* Ti₃Ga₄ in Immm: PBEsol atomic volume 15 Å³ per atom
* UCoGa₅ in P4/mmm, biaxially strained by +1% in the (001) plane: HSE06 atomic volume 17 Å³ per atom [experiment: unstrained UCoGa5 (P4/mmm): volume 17.21 Å³/atom (diffraction)]
* melilite-type Sr₂MnGe₂OS₆, NM calculation: r²SCAN atomic volume 23 Å³ per atom [experiment: Sr2MnGe2OS6 (P-421m): volume 23.42 Å³/atom (293 K, diffraction)]
* HfSn₃S₆Se₂ in C2/m: rev-vdW-DF2 atomic volume 25 Å³ per atom
* ordered Mg₀.₂₅Hg₀.₇₅S in P4̄m2: PET-MAD-S 1.6 (machine-learned potential) atomic volume 25 Å³ per atom
* MgSb₂S₄ in C2/m: r2SCAN+rVV10 atomic volume 26 Å³ per atom
* LuNbO4 in C2/m: PBEsol atomic volume 15 Å³ per atom
* Ge₄Si₅C₃ in Pm, pressurized to 8 GPa: GAM atomic volume 15 Å³ per atom